rev-vdW-DF2 predicts that Mn6NiBi2 [P-62m] (-3% biaxial strain in the (10-10) plane) has a net spin moment of 0.03 μ_B/atom. r2SCAN with HSE06 band edges gives a lanthanum monovacancy in La3CuO2S3 [Pnma] (Wyckoff site 4c, atomic coordinates 0.37, 0.25, 0.1) (remark: further charges may be stable) a number of unpaired electrons in the -2 charge state of 1 and a number of unpaired electrons in the -3 charge state of 0.00. QSGW with the vertex predicts that monoclinic gallium(II) telluride [C2/m] (geometry optimized at the r²SCAN+rVV10 level) has a calculated minimum direct band gap of 1.97 eV. In experiments on it, the band gap is 1.66 eV (layered, 300 K). r²SCAN predicts that Sr3Al [Cmcm] has a Js of 0.016 T and a spin polarization ratio at the Fermi level of -55 %. r²SCAN gives Ce2Ni5B4 [C2/m] a n(Ce 5d) per atom summed over filled states of 2.3, a mean energy of the filled cerium 5d states measured from the Fermi level of -3.02 eV, a n(Ce 4f) per atom summed over filled states of 1.1, a mean energy of the filled cerium 4f states measured from the Fermi level of -0.79 eV, a n(Ni 3d) per atom summed over filled states of 8.7 and a mean energy of the filled nickel 3d states measured from the Fermi level of -2.38 eV. r2SCAN with HSE06 band edges predicts that aluminum-site germanium in aluminum trifluoride [Cmcm] (on the 8d position, fractional coordinates 0.25, 0.25, 0) has an E(+1/0) - E_VBM of 6.49 eV, an E_CBM - E(+1/0) of 3.77 eV, an E(0/-1) - E_VBM of 6.50 eV and an E_CBM - E(0/-1) of 3.76 eV. HSE predicts that Mn2O3 [C2/c] has a largest magnitude of the magnetisation integrated over one Mn-centred atomic sphere of 3.28 μ_B. When Mn2O3 (Pbca) is measured, the ordered moment is 3.1 μB (for Mn, 2 K, neutron powder diffraction). r²SCAN gives WGe2 on InAs(110) a specific interface energy γi of 1.12 J/m2. r²SCAN gives CaEuCu2As2 [P-3m1] a magnetic moment on the europium atom of 6.83 μ_B. r²SCAN gives HfZr2SiO8 [I-42m] a static dielectric constant κ of 20.3. r²SCAN gives magnesium molybdate [Cmcm] a static dielectric constant κ of 6.9. As measured, MgMoO4 (C2/m) has a static permittivity of 7.07 (ceramic, at microwave frequency). r²SCAN gives ordered ZnGa2.25Al2.75 [Cmmm] a CIELAB lightness L* of 95, a colour parameter a* of -1, a CIELAB yellow-blue coordinate b* of -1 and a C* value in CIELAB color space of 2. r²SCAN gives TaRhAu2 [I-4m2] an asymmetry parameter of the electric field gradient at Ta of 0.00, an EFG Vzz (Rh) of -3.04 ×10²¹ V/m² and an asymmetry parameter of the electric field gradient at Rh of 0.00. r²SCAN predicts that CaLa2PdO6 [P2_1/c] (at T = 300 K) has a wavenumber below which vibrational modes carry 50% of the heat current of 49 cm-1 and a wavenumber below which vibrational modes carry 90% of the heat current of 149 cm-1. DD-RSH-CAM predicts that hydrogen at an interstitial site in Ag2GeS3 [Cmc2_1] has an E(+1/-1) - E_VBM of 1.59 eV and an E_CBM - E(+1/-1) of 0.47 eV. GGA-PBEsol predicts that yttrium-site calcium in tetragonal barium yttrium tantalate (1 out of 4) has a substitutional energy of 3.86 eV. r²SCAN gives Zn7V3O12(SO4)(OH)3 [P63mc] a barrier height for polarisation switching, upper bound of 349 meV/atom and an excess energy of the non-polar reference phase over the polar crystal of 349 meV/atom. r²SCAN gives Ti4RhPd3 [P4/mmm] an unscreened plasma frequency of 4.10 eV, an rms band velocity at the Fermi level of 3.40 ×10⁵ m/s, an electrical resistivity times electron MFP of 10.6 ×10⁻¹⁶ Ω m², an ωp,min of 3.32 eV, a highest plasma frequency ωp in any direction of 4.44 eV and an electrical resistivity times electron mean free path (ρ·λ) for transport along the best axis of 8.98 ×10⁻¹⁶ Ω m². r²SCAN gives Sn5Sb [P6/mmm] a n(Sn 5s) per atom summed over filled states of 1.6, a mean energy of the filled tin 5s states measured from the Fermi level of -6.87 eV, a n(Sn 5p) per atom summed over filled states of 2.4, a mean energy of the filled tin 5p states measured from the Fermi level of -3.28 eV, a n(Sb 5s) per atom summed over filled states of 1.7 and a mean energy of the filled antimony 5s states measured from the Fermi level of -9.13 eV. GGA-PBEsol gives YPdMn [Pmma] (remark: not the ground state; doubtful) a lowest Γ-point phonon frequency excluding acoustic modes (imaginary reported as negative) of 71.91 cm-1. mTASK predicts that the (001) surface of Mg5Pt2 [C2/c] (3.7 Å film) (remark: doubtful) has an electronic density of states near the Fermi level (within about 0.2 eV) of 0.375 states/eV per atom. r2SCAN+SOC predicts that C36 ZrFe2 [P63/mmc] has a magnetic anisotropy constant K of -0.034 MJ/m³, a MCA energy of -0.0048 meV per magnetic atom and a spin-only magnetisation of 0.95 T. Experiment gives ZrFe2 (Fd-3m) a net moment of 1.15 μB/atom (at 4.2 K, from the saturation magnetisation, on a single crystal). r²SCAN predicts that Rh5AuC4 [P2_1/c] (remark: the magnetic order is undecided) has a maximum local magnetic moment of 0.23 μ_B, a Js of 0.03 T, a magnitude of the spin polarisation of the Fermi-level density of states of 1 % and an energy of the lowest non-ferromagnetic order relative to the ferromagnetic state of 0.0 meV per magnetic atom. r²SCAN gives Al2S3 [I41/amd] an rms vibrational amplitude of aluminum in the c direction at 298 K of 0.085 Å, an rms thermal displacement of Al atoms normal to the c axis at 298 K of 0.088 Å, an rms vibrational amplitude of sulfur in the c direction at 298 K of 0.079 Å and an rms thermal displacement of S atoms normal to the c axis at 298 K of 0.081 Å.